Computed values

[r²SCAN] Pb4SbAsBr2 (I-4m2), +4.5% equibiaxial strain in (001): cell parameter a = 6.619 Å, length of lattice vector c = 12.88 Å, volumetric mass density = 6.973 g/cc, average nearest-neighbor distance = 3.013 Å, minimum first-shell distance around As = 2.815 Å, d_max from As to its first coordination shell = 3.317 Å
[r²SCAN] In5Al (P4/mmm): average QTAIM charge of In = -0.04 e, average QTAIM charge of Al = 0.19 e
[r²SCAN] LaAgO2 (P63/mmc): direction-averaged CLTE at room temperature (full QHA with r2SCAN) = 3.2 ppm/°C, fraction of the positive contribution to thermal expansion canceled by modes with negative Grüneisen parameters at room temperature (r2SCAN) = 52 %
[rev-vdW-DF2] iodine(V) fluoride (IF5) (Cmc21), P = 4 GPa: average volume per atom = 13.7 A^3/atom [expt.: IF5 (C2/c) at ambient pressure: volume = 15.91 Å³/atom (diffraction)]
[r2SCAN+rVV10] glassy 35.8In2O3-54SnO2-10.2Ga2O3 (mol%) (remark: a learned potential made the glass): gravimetric density = 6.562 g/cc, Young's modulus E = 110.002 GPa, cation coordination number (mean) = 5.566, average bond length = 2.094 Å, E_form = -1.795 eV/atom
[r2SCAN+rVV10 with HSE06 band edges] Sn(101)/monolayer SnSe junction (remark: this method failed a lab check: a barrier's change between two contacts, against spectra): Schottky barrier Φn = 0.822 eV, Schottky barrier Φp = 0.723 eV
[r²SCAN] ThCr2Si2-type SrCo2Si2, (103) slab, outermost layer Co, subsurface Si: γ_surf = 1.36 J/m2
[r2SCAN+U] Mn3V2O8 (Cmce): ΔEf = -2.30 eV/atom
[r²SCAN] AgCu3Al6 (P3m1), In substituting for Al (In_Al) (site 4 of 6), 1/24 substitution: electronic DOS in a window of about ±0.4 eV centered on the Fermi energy = 0.246 states/eV per atom
[PBEsol] Fe3Ge (Fm-3m), +2% equibiaxial strain in (110), other strain components zero: average nearest-neighbor distance = 2.456 Å, minimum first-shell distance around Ge = 2.455 Å, d_max from Ge to its first coordination shell = 2.489 Å
[r²SCAN] Ca3YPt8 (R3m): product of resistivity and electron mean free path along the least favourable axis = 10.9 ×10⁻¹⁶ Ω m²
[r²SCAN] melt-quenched amorphous Cu57Y43 (remark: a learned potential made the glass): harmonic phonon specific heat at 500 K = 0.331 kJ/(kg K), harmonic phonon specific heat at 600 K = 0.332 kJ/(kg K)
[r²SCAN] wurtzite-derived Zn3MoN4: CBM effective mass = 2.00 mₑ
[r2SCAN+rVV10] ZrI4 (P2/c): ΔEf = -1.06 eV/atom [expt.: ZrI4 (phase not stated): formation enthalpy = -481.6 kJ/mol (298 K)]
[PBEsol] Ni3Al2 (Fdd2), (100) slab, d_slab = 4.2 Å: γ_surf = 2.12 J/m2
[r2SCAN+rVV10] BiVO4(010) (Pbcn)/K2S3(010) (Cmc21): work of separation W_sep = 0.517 J/m2, shortest film–substrate distance = 2.68 Å, interfacial dipole energy = 2.15 eV
[r2SCAN+U] SrMn2F6 (C2/m): CBM effective mass = 0.59 mₑ
[HSE06 + spin-orbit coupling] InGaP (In content 75%)/InGaP (In content 87.5%) heterojunction, strained to InP (001): conduction band discontinuity ΔEc (positive if higher in In0.875Ga0.125P) = -0.039 eV, valence band discontinuity ΔEv (positive if higher in In0.75Ga0.25P) = 0.047 eV, calculated energy gap of In0.75Ga0.25P = 1.337 eV, calculated energy gap of In0.875Ga0.125P = 1.345 eV
[PBEsol+U] cobalt phosphoselenide (CoPSe) (P21/c): calculated energy gap between occupied and unoccupied states = 0.073 eV
[r²SCAN] Zr2GaAl5 (Pbam): intraband plasma frequency = 6.24 eV, Fermi velocity vF (rms) = 7.93 ×10⁵ m/s, ρ0 × λ = 10.8 ×10⁻¹⁶ Ω m², lowest free-carrier plasma energy = 5.94 eV, maximum Drude plasma frequency = 6.41 eV, ρ × λ (best axis) = 10.5 ×10⁻¹⁶ Ω m²
[r2SCAN+rVV10] Sr2Pd2Sb (C2/c): elastic stiffness constant C44 = 29.1 GPa, elastic stiffness constant C55 = 30.2 GPa, elastic stiffness constant C66 = 28.5 GPa, elastic stiffness constant C15 = -7.1 GPa, elastic stiffness constant C25 = 2.8 GPa, elastic stiffness constant C35 = -5.6 GPa
[r²SCAN] CrRu6Ga5 (Cmmm): local magnetic moment on Cr = 2.51 μB
[PBE0] A-type lanthanum sesquioxide, O self-interstitial adjacent to a H interstitial (O_i–H_i) (remark: the host may rearrange around H_i–O_i(-3); H_i–O_i(-3) may not be converged): E_bind (energy cost of separating the pair) for (H_i-O_i)′′′ from H_i′ + O_i′′ = 0.20 eV
[r²SCAN] orthorhombic zinc silicon nitride: volumetric mass density = 4.91 g/cc, decomposition energy (negative if stable) = -207 meV per atom, cohesive energy per atom = 4.88 eV/atom
[r2SCAN+rVV10] CsRbBr2 (P4/mmm): CBM effective mass = 0.39 mₑ
[r²SCAN] C14H13BrO4 (P-1): Eg (r2SCAN, no SOC) = 3.24 eV
[PBEsol+D3(BJ)] CsAgO2 (Pmmm) (remark: doubtful: it includes the strain energy of another functional's geometry): ΔEf = -0.66 eV/atom
[r2SCAN with HSE06 band edges] GaAl2P3 (Cc), O substituting for P (O_P), site at 0.38 0.25 0.63, multiplicity 4, Wyckoff letter a: no. of unpaired e⁻ (charge +1) = 0.00, no. of unpaired e⁻ (charge 0) = 1, no. of unpaired e⁻ (charge -1) = 0.00
[r²SCAN] Zr2ZnP (P21/m): density of states at the Fermi energy = 0.44 per eV per atom
[PBEsol+U, of the electrons alone, at long wavelengths] Ti16O31 (Cm): RI = 2.542, linear birefringence = 0.244
[HSE06 + spin-orbit coupling] HgBeSe2 (I-42d): Seebeck coefficient at zero doping and T = 900 K = -625 μV/K
[r²SCAN] beta-Si3N4 (P63/m), Al on Si's site next to Ti on Si's site: (−1/−2) double acceptor level above the valence band = 3.89 eV